When Ir5Pt3 [P4/mmm] (at 2.5 GPa) is calculated with HSE06, the mean atomic volume is 14.3 Å3/atom.
In the lab, CdPo (F-43m) shows a volume of 37.01 Å³/atom (diffraction). We ran HSE06+D3 on CdPo (cadmium polonide) [F-43m] and found that its mean atomic volume is 36.4 Å3/atom.
We ran PBEsol on ScGe2 [Cmcm] and found that its mean atomic volume is 17.8 Å3/atom.
We ran r2SCAN+rVV10 on CrTeS4 [P2/m] and found that its mean atomic volume is 21.1 Å3/atom.
We ran r2SCAN on Mg3MnScN4 [P2/m] and found that its mean atomic volume is 11.9 Å3/atom.
We ran r2SCAN on Ir3PdSi4 [Pm] and found that its mean atomic volume is 14.4 Å3/atom.
In the lab, MnO2 (Pnma) shows a volume of 9.96 Å³/atom (diffraction). We ran r2SCAN on ramsdellite manganese dioxide [Pnma] and found that its mean atomic volume is 9.9 Å3/atom.
We ran PBEsol on In3GaAl2As2Sb4 [P1] and found that its mean atomic volume is 29.5 Å3/atom.
When Cs2BaMnBr6 [Fm-3m] is calculated with r2SCAN+U+rVV10, the mean atomic volume is 38.2 Å3/atom.
We ran r2SCAN on LuHf3Pt4Sn4 [P-43m] and found that its mean atomic volume is 21.7 Å3/atom.
We ran r2SCAN on HfTaNb7 [Cm] and found that its mean atomic volume is 18.4 Å3/atom.
When Rh5Al3 [Cmmm] is calculated with HSE06, the mean atomic volume is 13.4 Å3/atom.
When CaCuAg [P2_1/c] is calculated with r2SCAN, the mean atomic volume is 20.5 Å3/atom.
We ran r2SCAN on Ba3Au2 [R-3] and found that its mean atomic volume is 38.1 Å3/atom.
Experimentally, WB (I41/amd) has a volume of 10.27 Å³/atom (diffraction). We ran HSE06 on α-WB [I41/amd] and found that its mean atomic volume is 10.3 Å3/atom.
When Sc3P2Te [P-3m1] is calculated with r2SCAN+rVV10, the mean atomic volume is 20.6 Å3/atom.